Computed values

[r²SCAN] Fe6AlB2 in Immm: elastic stiffness C44 = 134 GPa, elastic stiffness C55 = 54.9 GPa, elastic stiffness C66 = 131 GPa
[r²SCAN + SOC] AgAl5Te8 in P-42m, holes (remark: The undoped crystal's own electrons and holes change the coefficient by 10 μV/K or more up to 10¹⁸ per cm³ at 900 K, and the second set's often at heavier doping and lower temperature too. Those values hang on the gap, and on giving electrons and holes the same relaxation time. r2SCAN usually makes a gap too narrow. HSE06 gives these bands a gap of 1.63 eV): Seebeck coefficient at 900 K and a carrier concentration of 1e+18 cm⁻³ = 709 μV K⁻¹, Seebeck coefficient at 900 K and a carrier concentration of 1e+19 cm⁻³ = 526 μV K⁻¹, Seebeck coefficient at 900 K and a carrier concentration of 1e+20 cm⁻³ = 328 μV K⁻¹, Seebeck coefficient at 900 K and a carrier concentration of 1e+21 cm⁻³ = 132 μV K⁻¹
[r²SCAN+rVV10 with HSE06 band edges] Mg4TeSe3 in R3m, lithium atom occupying a magnesium lattice site, 3a site at x = 0, y = 0, z = 0.75, growth conditions giving the lowest defect formation energy (remark: further charges may be stable): ΔEf(q = -1) with the Fermi energy at the VBM = 1.47 eV
[HSE] HfRuP8 in P-31c: theoretical band gap = 0.00 eV
[r²SCAN] chalcopyrite zinc silicon arsenide in I-42d (remark: of the electrons alone, at long wavelengths): index of refraction (n) = 3.30, birefringence = 0.0393; vs observed: refractive index = 3.1 (experimental value quoted from a compilation)
[HSE06 + SOC] MgS0.4375Te0.5625/AlAs0.0625Sb0.9375 interface grown on InAs(110) (remark: this method failed a lab check: barrier for electrons): CBM of AlAs0.0625Sb0.9375 relative to MgS0.4375Te0.5625 = 0.117 eV
[LDA] ScGe2SbTe5 in P3m1: directional harmonic mean hole mass ⟨1/mh*⟩⁻¹ = 0.195 m_e
[r²SCAN] Co4Ni15Ge in P4/mmm, interstitial sulfur: E_bind (single S interstitial) = -1.99 eV, ΔV_rel(S_i) = 17.7 Å³, difference in total cell magnetic moment (with minus without one interstitial S atom) = -2.24 μ_B
[r²SCAN+rVV10] Zr3Te2 in I4/mmm: zirconium 4d density of states at the Fermi energy per eV per zirconium atom = 0.54, tellurium 5s density of states at the Fermi energy per eV per tellurium atom = 0.013, tellurium 5p density of states at the Fermi energy per eV per tellurium atom = 0.056
[HSE06 + SOC] zinc tantalate in C2/m, valence-band holes: maximum S²σ/τ at 300 K = 18 ×10¹⁰ W/(m K² s), maximum S²σ/τ at 600 K = 35 ×10¹⁰ W/(m K² s), maximum S²σ/τ at 900 K = 42 ×10¹⁰ W/(m K² s)
[r²SCAN] Ni4Pt in I4/m: elastic stiffness C11 = 333 GPa, elastic stiffness C12 = 155 GPa, elastic stiffness C13 = 183 GPa, elastic stiffness C33 = 303 GPa, elastic stiffness C44 = 125 GPa, elastic stiffness C66 = 102 GPa
[r²SCAN+rVV10] CuMgMnPtSe4 in P-1: total magnetic moment per atom = 0.00 Bohr magnetons per atom
[r²SCAN+rVV10] Cs2ThBr4Cl2 in C2/m: average partial charge on cesium by Bader partitioning = 0.87 e, average partial charge on thorium by Bader partitioning = 2.48 e, average partial charge on bromine by Bader partitioning = -0.69 e, average partial charge on chlorine by Bader partitioning = -0.72 e
[r²SCAN] Zr4GaSn in P4/mcc: magnitude of e²qQ/h at the Ga site = 30.3 MHz, highest zero-field quadrupole resonance frequency of the Ga nuclei = 15.1 MHz, Vzz(Sn) = 18.2 ×10²¹ V/m², EFG asymmetry parameter η at the Sn site = 0.00
[r²SCAN+rVV10] C3H13CaO11P in P21: average partial charge on calcium by Bader partitioning = 1.69 e, average partial charge on hydrogen by Bader partitioning = 0.50 e, average partial charge on carbon by Bader partitioning = 0.91 e, average partial charge on phosphorus by Bader partitioning = 3.86 e, average partial charge on oxygen by Bader partitioning = -1.35 e
[PET-MAD-S 1.6 (machine-learned potential)] Hf3Sb in Pm-3n, in the unit cell of Ti3Sb: min. optical phonon freq. at Γ (imag. as negative) = 104.5 cm⁻¹
[r²SCAN] Y3Ag5Zn6 in Immm: plasma energy = 4.08 eV, rms electron group velocity at EF = 5.34 ×10⁵ m/s, ρ0λ product = 16.8 ×10⁻¹⁶ Ω m², smallest principal plasma frequency = 3.24 eV, maximum plasma frequency = 4.89 eV, ρλ product along the best axis = 12.0 ×10⁻¹⁶ Ω m²
[r²SCAN+rVV10] Cu (001)/ScB2 (10−11) (aluminium diboride type): reversible work per unit area to separate the interface into two free surfaces = 3.07 J m⁻², work of adhesion Wad (at most 2γ_metal) = 3.07 J m⁻², wetting angle = 59 °, interfacial distance = 1.70 Å
[r²SCAN] Y2Pd2Sn in C2/c: closest Pd–Pd contact distance = 2.66 Å, first-neighbor distance r(Pd–Sn) = 2.77 Å, first-neighbor distance r(Y–Pd) = 2.90 Å
[r²SCAN with hybrid band edges] a-La2Si2O7 on a GaN substrate (remark: a learned potential made the glass): VBM of GaN relative to La2Si2O7 = 0.967 eV
[r²SCAN + SOC] Y2Cr2Ge2C in C2/m: chromium orbital moment m_orb for the [0.27 0 1] spin direction = -0.016 μ_B
[r²SCAN] Zr2Rh3In in P-3m1: mean ε2 over 800–2500 nm (interband only, no Drude term) = 25
[r²SCAN] ZrTiMn11 in Cm: average volume per atom = 15.2 Å^3/atom
[r²SCAN] MgZnAl2 in I4/mmm: volume-normalised absorption cross-section of a small spherical particle in water over 400–700 nm = 4.1 μm²/μm³, volume-normalised absorption cross-section of a small spherical particle in water over 700–1350 nm = 1.8 μm²/μm³
[r²SCAN] Ga4In2PSb5 in P3m1, -2.4% biaxial strain parallel to (11-20): min. optical phonon freq. at Γ (imag. as negative) = 24.44 cm⁻¹
[GGA-PBEsol] sodium trichloride in R-3m, ε_[1-100] = -1%, uniaxial: ρ_calc = 1.843 g/cm^3, mean nearest-neighbour distance = 2.409 Å, shortest Cl nearest-neighbour distance = 2.274 Å, distance from chlorine to the furthest atom in its first coordination sphere = 2.274 Å, average lateral strain = 0.425 %
[GGA-PBEsol] wurtzite BAs in P63mc, at 16 GPa: static dielectric constant κ = 9.7
[r²SCAN] MgCd3O4 in P-43m: static dielectric constant κ = 9.4
[r²SCAN] Pd4Si in P4/nbm: unscreened plasma energy of the conduction electrons = 5.08 eV, minimum principal-axis bare plasma energy ħω_p,min = 4.99 eV, localized surface plasmon resonance quality factor −ε1/ε2 at 633 nm = 0.52, solar absorptance of an opaque sample = 36 %, VLT (10 nm film) = 31 %, mean ε2 over 800–2500 nm (interband only, no Drude term) = 38
[HSE] Ba2Sr2BiSbO in I4mm: theoretical Eg (direct) = 1.02 eV, theoretical electronic band gap Eg with SOC included = 0.55 eV, theoretical direct band gap with SOC = 0.55 eV
[r²SCAN+rVV10] K3La2ScTe6 in C2/m: energy above the convex hull = 19 meV atom⁻¹, cohesive energy of the solid = 4.18 eV atom⁻¹, ρ_calc = 4.60 g/cm^3, formation enthalpy with spin-orbit coupling = -1.633 eV atom⁻¹
[r²SCAN + SOC] Sr3CaSe4 in Cmmm, n-type conduction: Seebeck coefficient at 600 K and a carrier concentration of 1e+18 cm⁻³ = -583 μV K⁻¹, Seebeck coefficient at 600 K and a carrier concentration of 1e+19 cm⁻³ = -386 μV K⁻¹, Seebeck coefficient at 600 K and a carrier concentration of 1e+20 cm⁻³ = -197 μV K⁻¹, Seebeck coefficient at 600 K and a carrier concentration of 1e+21 cm⁻³ = -61 μV K⁻¹